Simulation summary

We ran RPBE on Cs₂W₃O₉(TeO₃) in No. 173 (remark: it relaxed far from the starting structure) and found that its polycrystalline shear modulus G is 16.2 GPa, its E_iso is 42.1 GPa, its Poisson's ratio (polycrystalline average) is 0.298, its elastic modulus C11 is 105 GPa, its elastic modulus C12 is 48.6 GPa and its elastic modulus C13 is 16.4 GPa.

When zinc blende CdTe is calculated with r2SCAN+D4, the polycrystalline shear modulus G is 14.0 GPa, the E_iso is 37.7 GPa, the Poisson's ratio (polycrystalline average) is 0.349, the elastic modulus C11 is 52.6 GPa, the elastic modulus C12 is 36.1 GPa and the elastic modulus C13 is 36.1 GPa. Experimentally, it has a shear modulus of 14.2 GPa, a Young's modulus of 38.4 GPa, a Poisson's ratio of 0.4, a C11 of 56.2 GPa (zinc blende, 77 K) and a C12 of 36.1 GPa.

When CdSb in No. 61 is calculated with GGA-PBEsol, the polycrystalline shear modulus G is 19.6 GPa, the E_iso is 51.7 GPa, the Poisson's ratio (polycrystalline average) is 0.319, the elastic modulus C11 is 70.8 GPa, the elastic modulus C12 is 36.9 GPa and the elastic modulus C13 is 30.9 GPa.

We ran revPBE on B6O in R-3m and found that its polycrystalline shear modulus G is 204 GPa, its E_iso is 468 GPa, its Poisson's ratio (polycrystalline average) is 0.146, its elastic modulus C11 is 570 GPa, its elastic modulus C12 is 118 GPa and its elastic modulus C13 is 46.6 GPa. As measured, it has a shear modulus of 206 GPa (polycrystal) and a Young's modulus of 470 GPa (ceramic, 298 K, with <1% boron, extrapolated to zero porosity).